Computed values

Task: estimate the DFT-r2SCAN result for Ge on the Zr site complexed with C on the O site (Ge_Zr–C_O) in monoclinic ZrO2 (remark: the host may rearrange around C_O–Ge_Zr(+6); C_O–Ge_Zr(+6) may not be converged).
Answer: metastable (+6/+5) defect level above the top of the valence band 2.10 eV

Q: What does DFT-r2SCAN give for Zn9Ni4Sc11 (space group Cmmm)?
A: The intraband plasma frequency is 2.82 eV, the √⟨v_F²⟩ is 2.98 ×10⁵ m/s, the electrical resistivity times electron MFP is 20.7 ×10⁻¹⁶ Ω m², the lowest Drude plasma frequency is 1.64 eV, the ħω_p (max) is 4.17 eV and the product of resistivity and electron mean free path along the most favourable axis is 10.8 ×10⁻¹⁶ Ω m².

Q: What does r²SCAN+rVV10 give for Cs2Se4S (space group P-1)?
A: The average Bader charge of Cs is 0.80 e, the average Bader charge of Se is -0.30 e and the average Bader charge of S is -0.39 e.

Q: What does DFT-PBEsol give for Al6SbAsTe4 (space group C2/m)?
A: The isotropic aggregate V_P is 4.549 km s⁻¹, the v_t (polycrystal) is 2.476 km s⁻¹ and the θ_D^el is 289.6 K.

Task: estimate the r²SCAN+U+rVV10 result for CrHI4 (space group C2/c).
Answer: formation energy relative to the convex hull 69 meV atom⁻¹, volumetric mass density 4.24 g/cm3 and formation energy with SOC -0.296 eV per atom

Task: estimate the r²SCAN + SOC result for holes in Ba2ZrTiN4 (space group P4mm) (remark: The undoped crystal's own electrons and holes change the coefficient by 10 μV/K or more up to 10¹⁸ per cm³ at 900 K, and the second set's often at heavier doping and lower temperature too. Those values hang on the gap, and on giving electrons and holes the same relaxation time. r2SCAN usually makes a gap too narrow. HSE06 gives these bands a gap of 1.86 eV).
Answer: peak τ-scaled power factor σS²/τ at room temperature 22 ×10¹⁰ W/(m K² s), peak τ-scaled power factor σS²/τ at 600 K 60 ×10¹⁰ W/(m K² s) and peak τ-scaled power factor σS²/τ at 900 K 91 ×10¹⁰ W/(m K² s)

Q: What does DFT-r2SCAN give for HfTa2Si (space group Cmcm)?
A: The EFG tensor eigenvalue V_zz for Hf is -9.63 ×10²¹ V/m², the EFG asymmetry parameter η at the Hf site is 0.03, the magnitude of the Hf quadrupole coupling constant is 785 MHz, the highest NQR transition frequency for Hf is 168 MHz, the EFG tensor eigenvalue V_zz for Ta is 15.7 ×10²¹ V/m² and the EFG asymmetry parameter η at the Ta site is 0.67.

Q: What does DFT-r2SCAN give for Ir2Fe3Y2B4 (space group Fmmm)?
A: The cell volume per atom is 13.0 Å³ per atom.

Task: estimate the DFT-r2SCAN result for Sn4CuRh2 (space group R-3m).
Answer: Sn 5p PDOS per atom integrated over occupied states 2.5 and mean energy of the filled tin 5p states measured from the Fermi level -3.37 eV

Q: What does DFT-r2SCAN give for Rh2USi2 (space group I4/mmm)?
A: The cell volume per atom is 16.4 Å³ per atom.
As measured, Rh2USi2 (I4/mmm) has a volume of 16.08 Å³/atom (diffraction).

Q: What does DFT-HSE06 give for AgBSe2 (space group C2/c)?
A: The formation enthalpy is -0.12 eV per atom.

Q: What does r²SCAN + SOC give for negative charge carriers (e⁻) in ZrRu2Si (space group Fm-3m) (remark: The undoped crystal's own electrons and holes change the coefficient by 10 μV/K or more up to 10¹⁹ per cm³ at 600 K and up to 10²⁰ at 900 K, and the second set's often at heavier doping and lower temperature too. Those values, of which some even have their sign reversed, hang on the gap, and on giving electrons and holes the same relaxation time. HSE06 gives these bands a gap of 0.89 eV)?
A: The peak τ-scaled power factor σS²/τ at room temperature is 40 ×10¹⁰ W/(m K² s), the peak τ-scaled power factor σS²/τ at 600 K is 82 ×10¹⁰ W/(m K² s) and the peak τ-scaled power factor σS²/τ at 900 K is 110 ×10¹⁰ W/(m K² s).

Task: estimate the DFT-r2SCAN result for CoMn (space group Pm-3m) (+3.6% biaxial strain in the (110) plane).
Answer: lowest Γ-point phonon frequency excluding acoustic modes (imaginary reported as negative) 231.5 cm^-1

Task: estimate the HSE06 + SOC result for the InAs/Al0.5625Ga0.4375As0.125Sb0.875 interface, coherently strained to (001)-oriented InP.
Answer: CBO (Al0.5625Ga0.4375As0.125Sb0.875 − InAs) 1.11 eV, VBO (InAs − Al0.5625Ga0.4375As0.125Sb0.875) -0.393 eV, theoretical energy gap of InAs 0.319 eV and theoretical energy gap of Al0.5625Ga0.4375As0.125Sb0.875 1.03 eV

Q: What does rVV10 give for CO2 (space group P42/mnm)?
A: The theoretical E_gap is 6.16 eV.

Q: What does DFT-r2SCAN give for Zn11YGe (space group C2/m)?
A: The EFG tensor eigenvalue V_zz for Y is 2.96 ×10²¹ V/m², the EFG asymmetry parameter η at the Y site is 0.30, the EFG tensor eigenvalue V_zz for Ge is -3.29 ×10²¹ V/m², the EFG asymmetry parameter η at the Ge site is 0.58, the magnitude of the Ge quadrupole coupling constant is 15.6 MHz and the highest NQR transition frequency for Ge is 2.52 MHz.

Q: What does DFT-HSE06 give for tetragonal Cu3YBa2O6?
A: The theoretical E_g (direct) is 2.96 eV.

Q: What does DFT-r2SCAN give for CuO (space group P42/mmc)?
A: The K_0 is 167 GPa.

Task: estimate the DFT-r2SCAN result for LiGe2 (space group R-3m) (+1% uniaxial strain along [0001]).
Answer: lattice parameter a 3.921 Å, volumetric mass density 4.231 g/cm3, mean NN distance 2.567 Å and strain averaged over the two transverse directions -0.044 %

Q: What does TM give for PbSr4O5 (space group I4)?
A: The formation enthalpy is -2.51 eV per atom.

Task: estimate the DFT-HSE06 result for PbCa3H2 (space group Cmcm).
Answer: theoretical E_gap 0.51 eV

Q: What does mBEEF give for the (110) facet of CrNbN (space group P4/nmm) (6.4 Å film) (remark: doubtful: it includes the strain energy of another functional's geometry)?
A: The surface energy γ is 2.12 J/m2.

Q: What does DFT-r2SCAN give for Al3Co4Si (space group P4/mmm)?
A: The ε_1 at 633 nm is 3.4 and the imaginary part of the relative permittivity at 633 nm is 13.

Q: What does DD-RSH-CAM give for As on Te's site in TeO3 (space group R-3c)?
A: The (0/−1) defect level above the top of the valence band is 2.21 eV and the (0/−1) defect level below the bottom of the conduction band is 1.85 eV.

Q: What does r²SCAN shifted to the HSE06 gap give for Cu2ZnF8 (space group P21/c)?
A: The direct optical absorption onset E_onset at 1 μm⁻¹ is 3.27 eV, the theoretical blueshift of the absorption onset from the bandgap is 0.17 eV, the direct optical absorption onset E_onset at 10 μm⁻¹ is 3.69 eV, the direct absorption coefficient at 589 nm is 0.00 per μm and the ideal solar cell efficiency for a 0.5 μm thick absorber with direct absorption only is 2.4 %.

Task: estimate the DFT-r2SCAN result for Ga substituting for Zn in MgRhZn (space group I4mm) (1 in 9).
Answer: electronic density of states near the Fermi level (within about 0.4 eV) 0.274 states/eV per atom

Task: estimate the DFT-r2SCAN result for Sn2Ir2RhMgY3 (space group Amm2).
Answer: spectral position of the reflectivity minimum 600 nm and reflectance at the dip 46 %

Task: estimate the r²SCAN+rVV10 shifted to the HSE06 gap result for C16H11N3 (space group P-1).
Answer: refractive index at 589 nm at 26° to the c axis 1.64, refractive index for 589 nm light polarised at an angle of 32° to the a-axis 1.99 and refractive index at 589 nm in a direction 28° from the b axis 2.14

Task: estimate the r²SCAN + SOC result for ReNCl4 (space group I4) (remark: The undoped crystal's own electrons and holes change the coefficient by 10 μV/K or more up to 10¹⁹ per cm³ at 900 K, and the second set's often at heavier doping and lower temperature too. Those values hang on the gap, and on giving electrons and holes the same relaxation time. r2SCAN usually makes a gap too narrow. HSE06 gives these bands a gap of 1.87 eV).
Answer: electrical conductivity per relaxation time σ/τ of the undoped material at 600 K 0.00019 ×10¹⁸ per Ω m s and electrical conductivity per relaxation time σ/τ of the undoped material at 900 K 0.012 ×10¹⁸ per Ω m s

Q: What does r²SCAN+rVV10 give for PbGd2I2 (space group P-3m1)?
A: The conduction-band density-of-states effective mass is 1.1 m_e, the CB effective density of states at room temperature is 3.1e+19 cm⁻³, the energy difference from the first conduction band to the next with the same spin is 0.85 eV, the hole effective mass is 0.93 m_e, the hole density-of-states effective mass is 2.0 m_e and the 300 K effective density of valence-band states N_V is 7.1e+19 cm⁻³.

Q: What does r²SCAN+rVV10 give for WS2(0001) covered by TaNi3(001) (remark: this method failed a lab check: work of separation)?
A: The ideal work of separation is 1.17 J/m2.

Task: estimate the r²SCAN-L result for Bi on the Te site (Bi_Te) (site 1 of 4) in MoTiTe4 (space group P-3m1) (1 in 24) (remark: doubtful: it includes the strain energy of another functional's geometry).
Answer: energy of substitution 1.56 eV